rhombohedral LaAlO₃ (R3̄c), -1.6% uniaxial strain along [0001] by r²SCAN → frequency of the lowest Γ-point optical mode (negative values denote imaginary frequencies) 65.47 cm^-1, Tr(κL)/3 at 300 K 12.50 W/m·K, lattice thermal conductivity perpendicular to the c axis at 300 K 11.75 W/m·K, c-axis lattice thermal conductivity at 300 K 14.01 W/m·K, Tr(κL)/3 at 300 K with zero isotopic mass variance 12.51 W/m·K; vs experimental value: unstrained LaAlO3 (R-3c): thermal conductivity = 0.32 W/(cm K) (single crystal, substrate at superconducting YBCO bolometer operating temperature), thermal conductivity = 11.5 W/(m K) (295 K, dc heated bar)
Sc₄GeSiC (Cmcm) by r²SCAN → electronic DOS at the Fermi energy 0.080 per eV per atom
CsBe4As3 (P4/mmm) by TPSS → orientationally averaged effective hole mass (harmonic average) 0.274 mₑ
TiPd₂Pt (P4/mmm) by r²SCAN → titanium electric field gradient (Vzz) 1.06 ×10²¹ V/m², EFG asymmetry parameter η at the Ti site 0.00, magnitude of the Ti quadrupole coupling constant 6.31 MHz, highest NQR transition frequency for Ti 1.35 MHz, palladium electric field gradient (Vzz) -7.07 ×10²¹ V/m², EFG asymmetry parameter η at the Pd site 0.23
K7PbBi2B15O30 (R32) by r2SCAN shifted to the HSE06 gap → refractive index n (λ → ∞) 1.63, ion-clamped dielectric constant 2.64, refractive index at 589 nm 1.65, birefringence Δn at long wavelengths 0.014, optical birefringence at 589 nm 0.015, νd 41
Ta6CN2 (P-31m) by r²SCAN → Re εr at 633 nm wavelength 6.6, absorptive part ε2 of the complex permittivity for 633 nm light 23
Mn₂CoAl (F4̄3m), +1.5% biaxial strain in the (110) plane by r²SCAN (remark: doubtful: the run may have ended in a false, metastable or unconverged electronic or spin state) → frequency of the lowest Γ-point optical mode (negative values denote imaginary frequencies) 151.3 cm^-1
WSe₆AtCl₆ (P1̄) by r2SCAN+rVV10 → distance to the convex hull 3 meV atom⁻¹, ρ 4.61 g/cm3, formation energy with SOC -0.562 eV atom⁻¹
PtAs2 (Pa-3), holes by HSE06 + spin-orbit coupling → absolute Seebeck coefficient S(T = 300 K) at doping level N = 1e+18 cm⁻³ 519 uV/K, absolute Seebeck coefficient S(T = 300 K) at doping level N = 1e+19 cm⁻³ 323 uV/K, absolute Seebeck coefficient S(T = 300 K) at doping level N = 1e+20 cm⁻³ 143 uV/K, absolute Seebeck coefficient S(T = 300 K) at doping level N = 1e+21 cm⁻³ 48 uV/K
Ca₂PdGa₆ (P3̄m1) by r²SCAN (remark: metallic, and in good metals electrons carry most of the heat) → ratio of bulk modulus to shear modulus 2.65, longitudinal wave velocity 4.24 km s⁻¹, shear wave velocity 2.12 km s⁻¹, vm 2.38 km s⁻¹, T_Debye 266 K, κL,min 0.66 W/m·K
Li2CdSiS4 (Pmn21) by r²SCAN → calculated VBM–CBM gap 3.23 eV; vs experimental value: band gap = 3.76 eV (orthorhombic)
CsSnSb (P6₃mc) by r2SCAN+rVV10 shifted to the HSE06 gap → RI at 589 nm (polarization ⊥ c) 4.14, refractive index n in the crystallographic c direction at λ = 589 nm 3.10
Ba₄Zn₂In (101̄1) surface (R3̄m), 14.6 Å film by r2SCAN+SOC → surface energy σ 0.45 J m-2
cubic Mg₂Ge(110) with a fcc Al(111) overlayer, lattice match 4 by r2SCAN+rVV10 (remark: this method failed a lab check: work of separation) → work of separation 1.20 J m-2
HgZnTe2 (P-4m2) by r2SCAN+rVV10 → vibrational contribution to the free energy at 50 K 17 meV atom⁻¹, vibrational contribution to the free energy at 100 K 9 meV atom⁻¹, vibrational contribution to the free energy at 200 K -23 meV atom⁻¹, vibrational contribution to the free energy at 298 K -67 meV atom⁻¹, vibrational contribution to the free energy at 600 K -244 meV atom⁻¹, vibrational contribution to the free energy at 1000 K -540 meV atom⁻¹
RbZnAs (P6₃/mmc) by GGA-PBEsol → V/N 27.7 Å³/atom
Mn₅PdS₈ (F4̄3m) by r²SCAN → intensity reflection coefficient at 450 nm 40 %, intensity reflection coefficient at 550 nm 31 %, intensity reflection coefficient at 633 nm 33 %, intensity reflection coefficient at 650 nm 31 %
LiSm2FeO6 (P21/c) by r²SCAN → κ-weighted median phonon MFP (r2SCAN, BTE, 300 K) 47.0 nm, r2SCAN BTE 4ph share of heat-carrying phonon scattering at T = 300 K 4.5 %
Hf₂Si (112) surface (I4/mcm) by r²SCAN → surface energy σ 2.39 J m-2
Ag₂Mg₂SeO₆ (C2/m) by r²SCAN → B0 86 GPa
La₂Pd₂Ag (Cmmm) by SOGGA (remark: doubtful: it includes the strain energy of another functional's geometry) → formation energy from the elements -0.57 eV atom⁻¹
Te₂Se (R3m) by r2SCAN+rVV10 → square root of the c-axis mean-square displacement (MSD) of Te at 298 K 0.156 Å, root-mean-square displacement of tellurium perpendicular to the c axis at 298 K 0.111 Å, square root of the c-axis mean-square displacement (MSD) of Se at 298 K 0.145 Å, root-mean-square displacement of selenium perpendicular to the c axis at 298 K 0.124 Å
BaSe₂F₁₀ (C2/c) by r2SCAN+rVV10 and r2SCAN → electron Fröhlich coupling constant 7.60, hole Fröhlich coupling constant 10.6, average LO phonon energy 46 meV
C13H8F2O (C2/c) by r2SCAN+rVV10 → n(C 2p) per atom summed over filled states 2.7, normalized first moment of the occupied C 2p projected density of states about the VBM -4.53 eV, n(H 1s) per atom summed over filled states 0.7, normalized first moment of the occupied H 1s projected density of states about the VBM -5.52 eV, n(O 2p) per atom summed over filled states 4.6, normalized first moment of the occupied O 2p projected density of states about the VBM -2.73 eV